Simulation summary

| Crystal | Space group | System | experimental value | Theory | Result |
|---|---|---|---|---|---|
| Zn3BeSi2O8 | R3 | - | - | r²SCAN, quasi-harmonic to first order, at constant pressure, with the electrons' part, if any | Cp(300 K) from r2SCAN 234 J/(mol K) |
| MnAuSe4 | P2/m | - | - | r2SCAN | E_above_hull 31 meV/atom; crystal binding energy relative to isolated atoms 3.14 eV/atom; total density of states (TDOS) at EF 0.23 per eV per atom; unrenormalized Sommerfeld coefficient γ0 3.30 mJ/(mol K²); density ρ 6.75 g cm⁻³; ΔEf with SOC -0.354 eV/atom |
| TiMnGaC | P-6m2 | - | - | PBEsol+DMFT | linear specific heat coefficient γ 15.944 mJ/(mol K²) |
| Ca3RhZn2 | Pnma | - | - | r2SCAN | E_above_hull 0.0 meV/atom; crystal binding energy relative to isolated atoms 2.82 eV/atom; total density of states (TDOS) at EF 0.52 per eV per atom; unrenormalized Sommerfeld coefficient γ0 7.26 mJ/(mol K²); density ρ 3.85 g cm⁻³ |
| Au2Bi | Fd-3m | - | Sommerfeld coefficient 2.301 mJ/(mol K²) (by low-temperature heat capacity, on a single crystal) | r2SCAN | superconducting gap Δ 0.48 meV; relative spread of SC gap values 53 %; London magnetic penetration depth 64 nm; coherence length 180 nm; phonon-enhanced Sommerfeld coefficient 3.2 mJ/(K² mol of formula units); total DOS at the Fermi level (both spins) 0.21 per eV per atom |
| VFe | Imma | - | - | PBEsol+DMFT | linear specific heat coefficient γ 10.834 mJ/(mol K²) |
| CrPd3Pt12 | P4/mmm | - | - | r2SCAN | E_above_hull 3 meV/atom; crystal binding energy relative to isolated atoms 5.36 eV/atom; total density of states (TDOS) at EF 1.66 per eV per atom; unrenormalized Sommerfeld coefficient γ0 62.6 mJ/(mol K²); density ρ 18.68 g cm⁻³; ΔEf with SOC -0.110 eV/atom |
| Au3Ge2Bi2 | C2/m | - | - | r²SCAN+rVV10 | E_above_hull 123 meV/atom; crystal binding energy relative to isolated atoms 3.40 eV/atom; total density of states (TDOS) at EF 0.37 per eV per atom; unrenormalized Sommerfeld coefficient γ0 6.09 mJ/(mol K²); density ρ 11.29 g cm⁻³; ΔEf with SOC 0.115 eV/atom |
| Nb2ZnAl3 | P63/mmc | - | - | PBEsol+DMFT | linear specific heat coefficient γ 4.626 mJ/(mol K²) |
| Ta2NbRu | P4/mmm | -0.75% (100) biaxial strain | - | PBEsol+DMFT | linear specific heat coefficient γ 5.188 mJ/(mol K²) |
| Pd2RhAl3 | P-3m1 | - | - | r2SCAN | direction-averaged CLTE at 300 K 11.63 ppm/K; mean Gruneisen parameter ⟨γ⟩ (300 K) 2.329; molar heat capacity at constant pressure and 300 K 142.62 J/(mol K); standard entropy at 298.15 K 186.72 J/(mol K) |
| Ca2PdZn6 | P-3m1 | - | - | r2SCAN | E_above_hull 41 meV/atom; crystal binding energy relative to isolated atoms 2.25 eV/atom; total density of states (TDOS) at EF 0.40 per eV per atom; unrenormalized Sommerfeld coefficient γ0 8.55 mJ/(mol K²); density ρ 5.91 g cm⁻³ |